DFT results

Nb4V2Ge3C3 [C2/c, monoclinic] by DFT-r2SCAN => energy above hull 20 meV/atom, cohesive energy 6.36 eV/atom, states at Fermi level 0.44 per eV per atom, unenhanced Sommerfeld coefficient 12.5 mJ/(mol K²), density 7.47 g/cm³
amorphous Sn29Al25In24Ga22 oxide by r2SCAN+rVV10 (remark: a learned potential made the glass) => vibrational entropy at 300 K 2.21 k_B per atom, zero-point energy 72.7 meV/atom
Mn2GeSe4 [Pnma] by DFT-r2SCAN => vibrational entropy (50 K) 35.0 J/(mol K), vibrational entropy (100 K) 100.1 J/(mol K), vibrational entropy (200 K) 198.8 J/(mol K), vibrational entropy (298 K) 263.9 J/(mol K), vibrational entropy (600 K) 382.9 J/(mol K), vibrational entropy (1000 K) 471.1 J/(mol K)
Sc3TaPt12 [P4/mmm] by DFT-r2SCAN => energy above hull 0.0 meV/atom, cohesive energy 6.56 eV/atom, states at Fermi level 0.45 per eV per atom, unenhanced Sommerfeld coefficient 16.8 mJ/(mol K²), density 17.54 g/cm³, formation energy with spin-orbit coupling -1.018 eV/atom
VHfTaS6 [R-3], R-3 order with 100% unlike pairs by PBEsol+DMFT => electronic heat capacity coefficient γ 87.885 mJ/(mol K²)
TaMn3Ni12 [P4/mmm, tetragonal] by DFT-r2SCAN => energy above hull 8 meV/atom, cohesive energy 4.82 eV/atom, states at Fermi level 0.55 per eV per atom, unenhanced Sommerfeld coefficient 20.8 mJ/(mol K²), density 9.55 g/cm³, formation energy with spin-orbit coupling -0.230 eV/atom
YFeB [P4/nmm], at 4 GPa by PBEsol+DMFT => electronic heat capacity coefficient γ 12.324 mJ/(mol K²)
B1 CsI by DFT-r2SCAN => mean linear thermal expansion coefficient at 300 K 38.05 10⁻⁶/K, heat capacity at constant pressure at 300 K 52.32 J/(mol K), entropy at 298.15 K 126.04 J/(mol K); vs lab value: CsI (Pm-3m): linear thermal expansion coefficient 48.3 10⁻⁶/K, heat capacity 52.8 J/(mol K) (298.15 K, evaluated compilation), standard entropy 123.1 J/(mol K) (298.15 K, evaluated compilation)
SrMgSn(PO4)2 [P-1] by DFT-r2SCAN => vibrational entropy (50 K) 27 J/(mol K), vibrational entropy (100 K) 82 J/(mol K), vibrational entropy (200 K) 181 J/(mol K), vibrational entropy (298 K) 261 J/(mol K), vibrational entropy (600 K) 441 J/(mol K), vibrational entropy (1000 K) 593 J/(mol K)
YScF6 [P21/m, monoclinic] by PET-MAD, harmonic, on a structure that the potential relaxed and DFT didn't => ratio of the lowest phonon gap's upper edge to its lower (1 if there is no gap) by a learned potential 1, zero-point energy by a learned potential 53.1 meV per atom, vibrational entropy at 298 K by a learned potential 176.0 J/(mol K)
BaAu11Ge [C2/m] by DFT-r2SCAN => energy above hull 42 meV/atom, cohesive energy 3.54 eV/atom, states at Fermi level 0.25 per eV per atom, unenhanced Sommerfeld coefficient 7.8 mJ/(mol K²), density 15.36 g/cm³, formation energy with spin-orbit coupling -0.189 eV/atom
Zn2InTaN4 [Pmn21, orthorhombic] by DFT-r2SCAN => isochoric heat capacity (50 K) 31.2 J/(mol K), isochoric heat capacity (100 K) 72.8 J/(mol K), isochoric heat capacity (200 K) 122.4 J/(mol K), isochoric heat capacity (298 K) 152.0 J/(mol K), isochoric heat capacity (600 K) 184.0 J/(mol K), isochoric heat capacity (1000 K) 193.6 J/(mol K)
PrBi3Se6 [P21/m, monoclinic] by r2SCAN+rVV10, harmonic => highest phonon by r2SCAN with dispersion forces 197 cm⁻¹, vibrational entropy at 298 K by r2SCAN 444 J/(mol K), most imaginary phonon (negative, or 0 if there is none) by r2SCAN 0 cm⁻¹
IrPd2 [Pnma, orthorhombic] by PBEsol+DMFT => electronic heat capacity coefficient γ 10.308 mJ/(mol K²)
Mo2GaB [P63/mmc, hexagonal] by DFT-r2SCAN => energy above hull 97 meV/atom, cohesive energy 5.33 eV/atom, states at Fermi level 0.48 per eV per atom, unenhanced Sommerfeld coefficient 4.56 mJ/(mol K²), density 8.36 g/cm³
TiNb2Se6 [C2/m] by r2SCAN+rVV10 => energy above hull 35 meV/atom, cohesive energy 4.92 eV/atom, states at Fermi level 0.56 per eV per atom, unenhanced Sommerfeld coefficient 11.97 mJ/(mol K²), density 5.93 g/cm³
RbLi2Ga2(BO3)3 [P2/c, monoclinic] by DFT-r2SCAN => isochoric heat capacity (50 K) 54 J/(mol K), isochoric heat capacity (100 K) 116 J/(mol K), isochoric heat capacity (200 K) 207 J/(mol K), isochoric heat capacity (298 K) 269 J/(mol K), isochoric heat capacity (600 K) 360 J/(mol K), isochoric heat capacity (1000 K) 398 J/(mol K)
Pt6Cu5As [Immm, orthorhombic] by DFT-r2SCAN => energy above hull 35 meV/atom, cohesive energy 4.90 eV/atom, states at Fermi level 0.37 per eV per atom, unenhanced Sommerfeld coefficient 10.4 mJ/(mol K²), density 15.73 g/cm³, formation energy with spin-orbit coupling -0.174 eV/atom
Co2N [Pbcn, orthorhombic] by PBEsol+DMFT => electronic heat capacity coefficient γ 12.537 mJ/(mol K²)
YSc2Zn2 [P4/mbm, tetragonal] by DFT-r2SCAN => energy above hull 91 meV/atom, cohesive energy 3.27 eV/atom, states at Fermi level 0.65 per eV per atom, unenhanced Sommerfeld coefficient 7.70 mJ/(mol K²), density 4.73 g/cm³
Ti3NbAl2N2 [P3m1, trigonal] by DFT-r2SCAN => energy above hull 62 meV/atom, cohesive energy 5.84 eV/atom, states at Fermi level 0.44 per eV per atom, unenhanced Sommerfeld coefficient 8.32 mJ/(mol K²), density 4.96 g/cm³
ordered Ba0.125Sr0.875 [Fm-3m, cubic] by DFT-r2SCAN => energy above hull 0.0 meV/atom, cohesive energy 1.83 eV/atom, states at Fermi level 0.87 per eV per atom, unenhanced Sommerfeld coefficient 2.06 mJ/(mol K²), density 2.66 g/cm³
Nb3W5 [Im-3m, cubic] by DFT-PBEsol => lowest optical phonon at the zone centre (negative if imaginary) 142.8 cm⁻¹, mean linear thermal expansion coefficient at 300 K 4.887 10⁻⁶/K, mean Grüneisen parameter at 300 K 1.633, heat capacity at constant pressure at 300 K 191.20 J/(mol K), entropy at 298.15 K 250.64 J/(mol K)
MoRuCo4 [F-43m, cubic] by PBEsol+DMFT => electronic heat capacity coefficient γ 65.64 mJ/(mol K²)